Computed values

With a learned potential, quasi-harmonic to first order, at constant pressure, on a structure that the potential relaxed and DFT didn't, we obtain for hexagonal Zr5Os3H (#193) a heat capacity at constant pressure at 300 K by a learned potential of 205.2 J/(mol K).

With PET-OMAD-S (machine-learned potential), we obtain for tetragonal AuAg (#123) a lowest optical phonon at the zone centre (negative if imaginary) of 99.04 cm⁻¹, a mean linear thermal expansion coefficient at 300 K of 14.18 10⁻⁶/K, a mean Grüneisen parameter at 300 K of 2.370, a heat capacity at constant pressure at 300 K of 50.24 J/(mol K) and an entropy at 298.15 K of 88.36 J/(mol K). When Au0.5Ag0.5 (alloy, Fm-3m) is measured, the linear thermal expansion coefficient is 16.4 10⁻⁶/K (273 to 373 K, weighing in water at several temperatures).

Calculations on CoNiBeSi (F-43m) with PBEsol, harmonic yield a ratio of the lowest phonon gap's upper edge to its lower (1 if there is no gap) by PBEsol of 1.3, a zero-point energy by PBEsol of 53.7 meV per atom and a vibrational entropy at 298 K by PBEsol of 85.6 J/(mol K).

Calculations on tetragonal Ge2C (#141) with PBEsol yield a lowest optical phonon at the zone centre (negative if imaginary) of 44.67 cm⁻¹, a mean linear thermal expansion coefficient at 300 K of 4.062 10⁻⁶/K, a mean Grüneisen parameter at 300 K of 0.652, a heat capacity at constant pressure at 300 K of 60.57 J/(mol K) and an entropy at 298.15 K of 69.57 J/(mol K).

With PBEsol, we obtain for Rb3KBr4 (Pm-3m) a mean linear thermal expansion coefficient at 300 K of 39.97 10⁻⁶/K, a mean Grüneisen parameter at 300 K of 1.638, a heat capacity at constant pressure at 300 K of 208.96 J/(mol K) and an entropy at 298.15 K of 423.36 J/(mol K).

Calculations on cubic Co2H (#224) (element: H) with PBEsol, harmonic yield a ratio of the lowest phonon gap's upper edge to its lower (1 if there is no gap) by PBEsol of 4.22, a zero-point energy by PBEsol of 114.7 meV per atom, a vibrational entropy at 298 K by PBEsol of 68.1 J/(mol K), a harmonic heat capacity at 298 K by PBEsol of 48.3 J/(mol K), a mean frequency of H's vibrations by PBEsol of 1514 cm⁻¹ and a root-mean-square displacement of H along one axis at 298 K by PBEsol of 0.137 Å.

Calculations on tetragonal La3Rh4Ge16 (#139) with r²SCAN, harmonic yield a ratio of the lowest phonon gap's upper edge to its lower (1 if there is no gap) by r2SCAN of 1, a zero-point energy by r2SCAN of 26.3 meV per atom and a vibrational entropy at 298 K by r2SCAN of 897 J/(mol K).

With PET-OMAD, quasi-harmonic to first order, at constant pressure, on a structure that the potential relaxed and DFT didn't, we obtain for cubic Pd3HgH (#221) a heat capacity at constant pressure at 300 K by a learned potential of 115.0 J/(mol K).

Calculations on hexagonal LaZnSn (#194) with a learned potential, harmonic, on a structure that the potential relaxed and DFT didn't yield a ratio of the lowest phonon gap's upper edge to its lower (1 if there is no gap) by a learned potential of 1.2, a zero-point energy by a learned potential of 21.7 meV per atom and a vibrational entropy at 298 K by a learned potential of 128.4 J/(mol K).

Calculations on Ti2Ir2SnAs (P-4m2) (element: Sn) with a learned potential, harmonic, at constant volume, on a structure that the potential relaxed and DFT didn't yield a harmonic heat capacity at 298 K by a learned potential of 140.4 J/(mol K).

Calculations on rhombohedral Mg2CoMoO6 (#146) with a learned potential, quasi-harmonic to first order, at constant pressure, on a structure that the potential relaxed and DFT didn't yield a heat capacity at constant pressure at 300 K by a learned potential of 190 J/(mol K).

With PBEsol, we obtain for L10 PdPt a mean linear thermal expansion coefficient at 300 K of 9.072 10⁻⁶/K, a mean Grüneisen parameter at 300 K of 2.393, a heat capacity at constant pressure at 300 K of 51.16 J/(mol K) and an entropy at 298.15 K of 75.64 J/(mol K).

With r²SCAN, harmonic, we obtain for Na2Ti5O11 (C2/m) (element: Na) a ratio of the lowest phonon gap's upper edge to its lower (1 if there is no gap) by r2SCAN of 1, a zero-point energy by r2SCAN of 67.8 meV per atom, a vibrational entropy at 298 K by r2SCAN of 349 J/(mol K), a mean frequency of Na's vibrations by r2SCAN of 123 cm⁻¹ and a mean force constant of Na by r2SCAN of 25 N/m.

With PET-OMAD-S (machine-learned potential), we obtain for orthorhombic BaPd (#63) a lowest optical phonon at the zone centre (negative if imaginary) of 63.88 cm⁻¹, a mean linear thermal expansion coefficient at 300 K of 19.04 10⁻⁶/K, a mean Grüneisen parameter at 300 K of 1.360, a heat capacity at constant pressure at 300 K of 50.44 J/(mol K) and an entropy at 298.15 K of 104.32 J/(mol K).

Calculations on rock-salt silver(I) bromide (AgBr) (#225) (at 2 GPa) with PBEsol yield a mean linear thermal expansion coefficient at 300 K of 22.05 10⁻⁶/K, a mean Grüneisen parameter at 300 K of 2.256, a heat capacity at constant pressure at 300 K of 51.26 J/(mol K) and an entropy at 298.15 K of 100.00 J/(mol K). As measured, AgBr (Fm-3m) at ambient pressure has a Grüneisen parameter of 2.28 (expansion) and a standard entropy of 107.1 J/(mol K) (298.15 K, evaluated compilation). As measured, AgBr (cubic, Fm-3m) at ambient pressure has a linear thermal expansion coefficient of 35 10⁻⁶/K (350 K) and a heat capacity of 52.38 J/(mol K).

With a learned potential, harmonic, at constant volume, on a structure that the potential relaxed and DFT didn't, we obtain for monoclinic trizinc bis(orthophosphate) (Zn3(PO4)2) (#14) (element: Zn) a harmonic heat capacity at 298 K by a learned potential of 218 J/(mol K). In the lab, Zn3(PO4)2 (phase not stated) shows a heat capacity of 234.1 J/(mol K) (298 K).

Calculations on Y13Rh4Sb9Te4 (R3) with a learned potential, harmonic, on a structure that the potential relaxed and DFT didn't yield a ratio of the lowest phonon gap's upper edge to its lower (1 if there is no gap) by a learned potential of 1, a zero-point energy by a learned potential of 23.9 meV per atom and a vibrational entropy at 298 K by a learned potential of 1173 J/(mol K).

With PBEsol, harmonic, we obtain for Ba4N2ClF (R-3m) a vibrational entropy at 298 K by PBEsol of 326.4 J/(mol K), a lowest phonon among the waves that double the cell (negative if imaginary) by PBEsol of 17 cm⁻¹, a highest phonon at Γ without the LO shift by PBEsol of 420 cm⁻¹, a mean phonon frequency by PBEsol of 132 cm⁻¹, a zero-point energy by PBEsol of 24.6 meV per atom and a ratio of the lowest phonon gap's upper edge to its lower (1 if there is no gap) by PBEsol of 1.

Calculations on half-Heusler MgCuSb (F-43m) with PET-OMAD-S (machine-learned potential) yield a lowest optical phonon at the zone centre (negative if imaginary) of 159.7 cm⁻¹, a mean linear thermal expansion coefficient at 300 K of 17.56 10⁻⁶/K, a mean Grüneisen parameter at 300 K of 1.785, a heat capacity at constant pressure at 300 K of 72.96 J/(mol K) and an entropy at 298.15 K of 103.86 J/(mol K).

Calculations on cubic distrontium silicide (Sr2Si) (#225) (element: Sr) with a learned potential, harmonic, at constant volume, on a structure that the potential relaxed and DFT didn't yield a harmonic heat capacity at 298 K by a learned potential of 72.0 J/(mol K).

With PBEsol, harmonic, at constant volume, we obtain for tetragonal BeZnSn2As4 (#82) a harmonic heat capacity at 298 K by PBEsol of 181.6 J/(mol K).

Calculations on hexagonal UAlSi (#191) with PET-OMat, harmonic, at constant volume, on a structure that the potential relaxed and DFT didn't yield a harmonic heat capacity at 298 K by a learned potential of 67.5 J/(mol K).

With PBEsol, we obtain for 2H-CuYO2 (#194) a lowest optical phonon at the zone centre (negative if imaginary) of 36.05 cm⁻¹, a heat capacity at constant pressure at 300 K of 81.28 J/(mol K) and an entropy at 298.15 K of 100.16 J/(mol K).

Calculations on fcc palladium (Pd) with PBEsol yield a mean linear thermal expansion coefficient at 300 K of 10.40 10⁻⁶/K, a mean Grüneisen parameter at 300 K of 2.216, a heat capacity at constant pressure at 300 K of 25.61 J/(mol K) and an entropy at 298.15 K of 36.08 J/(mol K). Measurements on it find a linear thermal expansion coefficient of 11.76 10⁻⁶/K (313 K, forged), a Grüneisen parameter of 2.23 (fcc), a heat capacity of 26 J/(mol K) (298.15 K, evaluated compilation) and a standard entropy of 37.91 J/(mol K) (298 K).

With PBEsol, we obtain for tetragonal BAlN2 (#115) a lowest optical phonon at the zone centre (negative if imaginary) of 423.4 cm⁻¹, a mean linear thermal expansion coefficient at 300 K of 3.350 10⁻⁶/K, a thermal expansion coefficient across the c axis at 300 K of 3.964 10⁻⁶/K, a thermal expansion coefficient along the c axis at 300 K of 2.121 10⁻⁶/K, a mean Grüneisen parameter at 300 K of 1.008 and a heat capacity at constant pressure at 300 K of 51.88 J/(mol K).

With PET-OMat, harmonic (on a structure that the potential relaxed and DFT didn't), we obtain for tetragonal MnB2O4 (#82) a ratio of the lowest phonon gap's upper edge to its lower (1 if there is no gap) by a learned potential of 1, a zero-point energy by a learned potential of 106.1 meV per atom, a vibrational entropy at 298 K by a learned potential of 83.3 J/(mol K) and a harmonic heat capacity at 298 K by a learned potential of 99.4 J/(mol K).

With PBEsol, we obtain for fcc gold (Au) a mean linear thermal expansion coefficient at 300 K of 14.25 10⁻⁶/K, a mean Grüneisen parameter at 300 K of 3.151, a heat capacity at constant pressure at 300 K of 25.69 J/(mol K) and an entropy at 298.15 K of 47.74 J/(mol K). When it is measured, the linear thermal expansion coefficient is 14.2 10⁻⁶/K (fcc, 293 K), the Grüneisen parameter is 3.1 (close-packed), the heat capacity is 25.4 J/(mol K) (bulk) and the standard entropy is 47.4 J/(mol K) (fcc, 298.15 K).

Calculations on tetragonal In2AlPSb2 (#119) with PET-OMAD-S (machine-learned potential) yield a lowest optical phonon at the zone centre (negative if imaginary) of 48.90 cm⁻¹, a mean linear thermal expansion coefficient at 300 K of 5.183 10⁻⁶/K, a mean Grüneisen parameter at 300 K of 0.598, a heat capacity at constant pressure at 300 K of 140.04 J/(mol K) and an entropy at 298.15 K of 221.40 J/(mol K).

Calculations on rock-salt potassium chloride (KCl) with PET-OMAD-S (machine-learned potential) yield a mean linear thermal expansion coefficient at 300 K of 40.09 10⁻⁶/K, a mean Grüneisen parameter at 300 K of 1.630, a heat capacity at constant pressure at 300 K of 51.48 J/(mol K) and an entropy at 298.15 K of 84.18 J/(mol K). As measured, it has a linear thermal expansion coefficient of 36.5 10⁻⁶/K (300 K), a Grüneisen parameter of 1.406 (rock salt, single crystal, 298 K, ultrasonic pulse), a heat capacity of 50.6 J/(mol K) (273 K) and a standard entropy of 82.59 J/(mol K) (298.15 K).

With LDA, we obtain for rhombohedral Ba2NCl (#166) a lowest optical phonon at the zone centre (negative if imaginary) of 68.50 cm⁻¹, a mean linear thermal expansion coefficient at 300 K of 12.39 10⁻⁶/K, a thermal expansion coefficient across the c axis at 300 K of 12.56 10⁻⁶/K, a thermal expansion coefficient along the c axis at 300 K of 12.03 10⁻⁶/K, a mean Grüneisen parameter at 300 K of 1.248 and a heat capacity at constant pressure at 300 K of 96.64 J/(mol K).

Calculations on tetragonal SrTmPb (#139) with PET-OMat, quasi-harmonic to first order, at constant pressure (on a structure that the potential relaxed and DFT didn't) yield a heat capacity at constant pressure at 300 K by a learned potential of 75.3 J/(mol K).

With PET-OMAD-S (machine-learned potential), we obtain for CSi7 (P3m1) (remark: doubtful: differences from other cells or methods may come from unequal k-meshes, smearings or other settings) a mean linear thermal expansion coefficient at 300 K of -0.645 10⁻⁶/K, a mean Grüneisen parameter at 300 K of -0.103 and an entropy at 298.15 K of 162.56 J/(mol K).